{"formula": "MgInGaSe₄", "sg": "I4̄", "xc": "HSE06 hybrid DFT", "calculated electronic band gap [eV]": 2.5}
{"formula": "RbZnIn₂Br₅", "sg": "I4/mcm", "xc": "HSE06 hybrid DFT", "calculated electronic band gap [eV]": 2.7}
{"formula": "NaAg3F6", "sg": "Amm2", "xc": "HSE06 hybrid DFT", "calculated electronic band gap [eV]": 0.5}
{"formula": "Rb₃Np(PO₄)₂", "sg": "C2/m", "xc": "HSE06 hybrid DFT", "calculated electronic band gap [eV]": 3.3}
{"formula": "LiAgSe", "sg": "F-43m", "case": "on the lattice of LiAgTe", "xc": "r2SCAN meta-GGA", "remark": "doubtful: the gap is so narrow that the bands may be crossed or inverted", "calculated electronic band gap [eV]": 0.1}
{"formula": "Ge5Sn", "sg": "P21", "xc": "r2SCAN meta-GGA", "calculated electronic band gap [eV]": 0.3}
{"formula": "ZnSe₀.₀₇₁O₀.₉₂₉", "sg": "P6₃mc", "case": "randomly mixed alloy", "xc": "HSE06 hybrid DFT", "calculated electronic band gap [eV]": 1.7}
{"formula": "BaCaMgTe₃", "sg": "Cmcm", "xc": "HSE06 hybrid DFT", "calculated electronic band gap [eV]": 2.2}
{"formula": "VO(SO₄)·3H₂O", "sg": "P2₁/c", "xc": "HSE06 hybrid DFT", "calculated electronic band gap [eV]": 4.5}
{"formula": "KReF₅", "sg": "C2/c", "xc": "HSE06 hybrid DFT", "calculated electronic band gap [eV]": 3.3}
{"formula": "Na₂LiSb", "sg": "P6₃/mmc", "xc": "HSE06 hybrid DFT", "calculated electronic band gap [eV]": 1.4}
{"formula": "Rb2UPo3", "sg": "C2/m", "xc": "r2SCAN+rVV10", "calculated electronic band gap [eV]": 0.4}
{"formula": "HgTiVI6", "sg": "P312", "xc": "HSE06 hybrid DFT", "calculated electronic band gap [eV]": 0.6}
{"formula": "Ti₁₀AuSb₅", "sg": "I422", "xc": "r2SCAN meta-GGA", "calculated electronic band gap [eV]": 0.0}
{"formula": "K2SrCr2O8", "sg": "R-3m", "xc": "HSE06 hybrid DFT", "calculated electronic band gap [eV]": 4.3}
{"formula": "HfSnVS6", "sg": "P312", "xc": "PBEsol+DMFT", "calculated electronic band gap [eV]": 0.0}
{"formula": "barite-type BaSeO₄", "xc": "r2SCAN meta-GGA", "calculated electronic band gap [eV]": 4.9}
{"formula": "PbSnO₃", "sg": "C2/m", "case": "(001) biaxial strain, ε = -0.75%", "xc": "r2SCAN+rVV10", "calculated electronic band gap [eV]": 2.4, "observed": "unstrained PbSnO3 (Fd-3m): band gap = 2.8 eV (powder, UV-vis diffuse reflectance)"}
{"formula": "TiSn₂S₆", "sg": "P3̄1m", "xc": "HSE06 hybrid DFT", "calculated electronic band gap [eV]": 1.0}
{"formula": "Yb₄SiSe₃", "sg": "I4/mmm", "xc": "DFT (PBEsol)", "calculated electronic band gap [eV]": 0.0}
{"formula": "Sn₃SbTe₄", "sg": "I4/mmm", "xc": "r2SCAN+rVV10", "calculated electronic band gap [eV]": 0.0}
{"formula": "Cd₃Zn₂STe₄", "sg": "Cm", "xc": "GW (G0W0 from r2SCAN)", "calculated electronic band gap [eV]": 1.7}
{"formula": "Ti₄InPb", "sg": "C2/m", "case": "periodic 2/2 multilayer", "xc": "DFT-LDA", "calculated electronic band gap [eV]": 0.0}
{"formula": "Ru₀.₀₆₇Pb₀.₉₃₃Te", "sg": "Fm3̄m", "case": "randomly mixed alloy", "xc": "HSE06 hybrid DFT", "calculated electronic band gap [eV]": 0.7}